DFT results

Within r2SCAN, monoclinic Sn3Si5GeC3 (space group Cm) (under biaxial strain of -1.5% in the (001) plane) is found to have a volume of 17.8 Å3/atom.
tetragonal Ta16Ni3Si4 (space group P422) was studied in r2SCAN, where its volume equals 16.2 Å3/atom.
rhombohedral chromium dioxide (space group R3m) was studied in LDA, where its volume equals 9.2 Å3/atom. Experimentally, CrO2 (P42/mnm) has a volume of 9.50 Å³/atom (diffraction).
ZrCu3 (space group Pmmn) was studied in r2SCAN, where its volume equals 14.2 Å3/atom.
Cs2UOI5 (space group I4mm) was studied in r2SCAN+U, where its volume equals 46.6 Å3/atom.
tetragonal AgGaGeSe4 (space group I-4) was studied in r2SCAN, where its volume equals 25.5 Å3/atom.
monoclinic Cs2Ge2SiO7 (space group C2/c) was studied in r2SCAN+rVV10, where its volume equals 17.3 Å3/atom.
Within PET-OMat-S (machine-learned potential), MgIrRhAl (space group F-43m) (+3% biaxial strain in the (001) plane) is found to have a volume of 14.8 Å3/atom.
Within HSE06, orthorhombic CaReO3 (space group Pnma) is found to have a volume of 11.7 Å3/atom.
tetragonal Mn4Pd3Ni (space group I4/mmm) was studied in MACE-MPA-0 (machine-learned potential) (remark: doubtful: it relaxed to a cell whose proportions differ from the given one's by over 8%), where its volume equals 14.6 Å3/atom.
Within r2SCAN, CoPt2Cu (space group R-3m) is found to have a volume of 13.6 Å3/atom.
Within r2SCAN, ScTaN2 (space group P4/mmm) is found to have a volume of 10.8 Å3/atom.
Within r2SCAN+rVV10, BePH3 (space group C2) is found to have a volume of 12.9 Å3/atom.
Within optB86b-vdW, monoclinic CuBi (space group P21/c) is found to have a volume of 23.3 Å3/atom.
monoclinic Ca2AlSn3Ge4 (space group Cm) was studied in HSE06, where its volume equals 25.2 Å3/atom.
rhombohedral Ba2Hf7O16 (space group R-3) was studied in r2SCAN+rVV10, where its volume equals 12.8 Å3/atom.
MgPtCuIn (space group F-43m) was studied in r2SCAN, where its volume equals 16.2 Å3/atom.
Within r2SCAN, monoclinic NaNpF5 (space group C2/c) is found to have a volume of 18.1 Å3/atom.
Within r2SCAN, Co2AlSi (space group P4/mmm) is found to have a volume of 10.8 Å3/atom.
SbTeSe3 (space group P21/m) was studied in r2SCAN+rVV10, where its volume equals 29.8 Å3/atom.
tetragonal Cd7STe6 (space group I-4m2) was studied in PBEsol, where its volume equals 32.7 Å3/atom.
rhombohedral C18H12Br5Fe2N6S6 (space group R3) was studied in r2SCAN+rVV10, where its volume equals 14.9 Å3/atom.
Within r2SCAN, orthorhombic Zn3In2Ga4 (space group Fmmm) is found to have a volume of 19.1 Å3/atom.
Within HSE06, tetragonal CdAg (space group I41/amd) is found to have a volume of 19.2 Å3/atom. As measured, CdAg (Pm-3m) has a volume of 18.46 Å³/atom (diffraction).
Within r2SCAN+rVV10, monoclinic Cs3Pr2SmTe6 (space group C2/m) is found to have a volume of 41.2 Å3/atom.
hexagonal Hf2CAs (space group P63/mmc) was studied in r2SCAN, where its volume equals 15.8 Å3/atom.
Within r2SCAN, hexagonal SrAl2P2 (space group P63/mmc) is found to have a volume of 22.8 Å3/atom.
orthorhombic BaPdRhGe2 (space group F222) (under an applied pressure of 1.5 GPa) was studied in r2SCAN, where its volume equals 21.4 Å3/atom.
Within optB86b-vdW, rhombohedral Bi8Se3 (space group R-3m) is found to have a volume of 32.3 Å3/atom.
Na3In3TeS8 (space group R-3m) was studied in r2SCAN, where its volume equals 22.5 Å3/atom.
Within r2SCAN, trigonal GeSiCSn (space group P3m1) is found to have a volume of 18.5 Å3/atom.
Within r2SCAN+rVV10, Bi2Al4O8(O2) (space group Pnma) (no spin) is found to have a volume of 11.6 Å3/atom.